- ZnNiGaO4 (C2/c, monoclinic): r2SCAN+U rigidity modulus 78.3 GPa, tensile modulus 207 GPa, ν 0.32, density 6.06 g/cm^3, modulus of hydrostatic compression 191 GPa, universal anisotropy factor A_U 0.71
- pyrochlore Y2V2O7: DFT-r2SCAN magnetic moment 0.2 μ_B/atom
- CoPt3 (C2/m), +3.6% biaxial strain in the (001) plane, other dimensions held: DFT-r2SCAN magnetic moment 0.8 μ_B/atom [experiment: unstrained Co0.25Pt0.75 (Pm-3m): saturation moment per atom 0.7 μB]
- V5FeIr4 (P4/mmm, tetragonal): DFT-r2SCAN density of states at the Fermi level 0.88 per eV per atom
- LiFeAlH6 (P63, hexagonal): DFT-PBEsol V/N 7 Å3/atom
- BaGePoO6 (P-6c2, hexagonal): DFT-r2SCAN hole effective mass in the ab plane 3.1 m_e, c-axis hole mass m_h,c 1.7 m_e
- Ni5SnAs (P4/mmm, tetragonal): DFT-r2SCAN Ni 3d electron count per atom (filled states) 8.9, centroid of the occupied Ni 3d PDOS (E_F = 0) -2.11 eV, Sn 5s electron count per atom (filled states) 1.4, centroid of the occupied Sn 5s PDOS (E_F = 0) -9.02 eV, Sn 5p electron count per atom (filled states) 3.1, centroid of the occupied Sn 5p PDOS (E_F = 0) -4.62 eV
- Lu4Zr3O12 (P-1, triclinic), at T = 600 K: DFT-r2SCAN frequency ω at which the normalized cumulative κ_L of 100 nm grains reaches 50% 61 cm-1, frequency ω at which the normalized cumulative κ_L of 100 nm grains reaches 90% 280 cm-1